Simulation summary

compound, space group, system, functional, remark, result, experiment
monoclinic CaAs2, "P21/m, No. 11", holes, r2SCAN + spin-orbit coupling, "The undoped crystal's own electrons and holes change the coefficient by 10 μV/K or more up to 10¹⁹ per cm³ at 300 K, up to 10¹⁹ at 600 K and up to 10²⁰ at 900 K, and the second set's often at heavier doping and lower temperature too. Those values, of which some even have their sign reversed, hang on the overlap, and on giving electrons and holes the same relaxation time. r2SCAN can close a real gap", Seebeck coefficient at 600 K (doping 1e+20 per cm³) 92 μV/K; Seebeck coefficient at 600 K (doping 1e+21 per cm³) 65 μV/K, -
orthorhombic PuRuB4, "Cmmm, No. 65", under uniaxial strain of +1% in the [010] direction, DFT (PBEsol), not the ground state, volume 10.0 Å³ per atom, -
Lu2O2(CO3), Cmcm, -, HSE06 hybrid DFT, -, calculated least direct gap 6.29 eV; calculated band gap with spin-orbit coupling 6.24 eV, -
rhombohedral Hf3MoAl8, "R3m, No. 160", -, r2SCAN meta-GGA, -, formation energy -0.39 eV per atom, -
orthorhombic Sr2SiS4, "Pnma, No. 62", -, HSE06 hybrid DFT, -, calculated band gap 4.15 eV, "Sr2SiS4 (monoclinic P21/m): band gap 4.35 eV (powder, diffuse reflectance)"
Ge5Si, C2/m, -, DFT (PBEsol), -, calculated band gap 0.22 eV, -
Sc2Sb2S3Te3, R-3m, -, rVV10, -, volume 27.6 Å³ per atom, -
Mg3CdTe4, P-43m, Te on Cd's site, r2SCAN+rVV10 with HSE06 band edges, -, zero phonon line (electron capture at charge +1) 1.94 eV; relaxation energy (electron capture at charge +1) 0.54 eV; mean phonon energy (electron capture at charge +1) 19 meV; lower bound on the Huang Rhys factor (electron capture at charge +1) 29.0; classical barrier to nonradiative capture (electron capture at charge +1) 0.90 eV; emission peak if radiative (electron capture at charge +1) 1.40 eV, -
orthorhombic PdGa2Se4, "Pnnm, No. 58", -, "PET-MAD, harmonic, on a structure that the potential relaxed and DFT didn't", -, "lowest optical phonon at Γ (negative if imaginary) by a learned potential 28 cm⁻¹; highest phonon at Γ without the LO shift by a learned potential 289 cm⁻¹; lowest phonon among the waves that double the cell (negative if imaginary) by a learned potential 15 cm⁻¹; most imaginary phonon (negative, or 0 if there is none) by a learned potential 0 cm⁻¹; top of the phonon spectrum by a learned potential 289 cm⁻¹; mean phonon frequency by a learned potential 153 cm⁻¹", -
tetragonal Ca2AcSnN, "P4/mmm, No. 123", -, r2SCAN+rVV10, -, field gradient Vzz (Ca) -7.50 ×10²¹ V/m²; field gradient's asymmetry (Ca) 0.04; quadrupole coupling size (Ca) 7.40 MHz; highest NQR line (Ca) 1.58 MHz; field gradient Vzz (Ac) -52.2 ×10²¹ V/m²; field gradient's asymmetry (Ac) 0.00, -
cubic (H3O)2KAlF6, "Pa-3, No. 205", -, r2SCAN meta-GGA, -, energy above hull 0.0 meV/atom; cohesive energy 4.05 eV/atom; density 2.28 g/cm³, -
Ba2PdGa10, I4/mmm, -, r2SCAN meta-GGA, -, "electrons per atom (filled shells, Ba 5p) 5.9; band centre from the Fermi level (filled shells, Ba 5p) -13.55 eV; electrons per atom (filled shells, Pd 4d) 9.2; band centre from the Fermi level (filled shells, Pd 4d) -3.66 eV; electrons per atom (filled shells, Ga 4s) 1.1; band centre from the Fermi level (filled shells, Ga 4s) -6.38 eV", -
rhombohedral Ac2TeSe, "R-3m, No. 166", -, r2SCAN+rVV10, -, formation energy -1.97 eV per atom, -
triclinic C6H8B2O4, "P-1, No. 2", "under biaxial strain of +2.4% in the (010) plane, other dimensions fixed", N12-SX, -, electron effective mass 1.80 electron masses, -
tetragonal Na4HgTl3, "P-4m2, No. 115", -, r2SCAN meta-GGA, -, width of hyperbolic range 0.00 eV; mean interband ε2 from 800 to 2500 nm 32, -
orthorhombic MoRu3P2, "Pmc21, No. 26", -, r2SCAN meta-GGA, -, interband ε2 (3 eV) 20; interband ε2 (5 eV) 13, -
tetragonal ScIrSi3, "I4mm, No. 107", -, vdW-DF3-opt1, -, formation energy -0.62 eV per atom, -
orthorhombic Tl2Ca3O6, "Pbam, No. 55", -, HSE06 hybrid DFT, -, calculated least direct gap 1.80 eV; calculated band gap with spin-orbit coupling 1.79 eV; calculated least direct gap with spin-orbit coupling 1.79 eV, -
hexagonal YCu2Sn, "P63/mmc, No. 194", -, r2SCAN meta-GGA, -, nearest neighbours (Cu–Cu) 2.66 Å; nearest neighbours (Cu–Sn) 2.69 Å; nearest neighbours (Y–Cu) 2.88 Å, -
monoclinic CaGe4O9, "C2, No. 5", +1% biaxial strain parallel to (010), evGW0@r2SCAN, -, calculated smallest direct gap 5.957 eV, -
rhombohedral K4OsO6, "R-3c, No. 167", "O 1s core level, reference: IrO2, in space group 136", r2SCAN meta-GGA, -, binding energy from the valence band top 527.63 eV; binding energy shift -2.37 eV; initial state part of the shift -3.33 eV; screening part of the shift 0.96 eV, -
trigonal SnGeAsP, "P3m1, No. 156", -, r2SCAN+rVV10, -, mean Bader charge (Sn) 0.77 e; mean Bader charge (Ge) 0.53 e; mean Bader charge (As) -0.58 e; mean Bader charge (P) -0.73 e, -
orthorhombic Na2Ge2S5, "Cmcm, No. 63", -, r2SCAN meta-GGA, -, gap slope with pressure -125 meV/GPa; calculated gap slope with log volume 2.52 eV; calculated least direct gap slope with log volume 2.18 eV; hydrostatic bulk modulus 20.1 GPa, -
K3NO3, I4cm, "Cl substituting for O (6-fold site), 1 in 12", r2SCAN meta-GGA, -, substitution energy -1.27 eV, -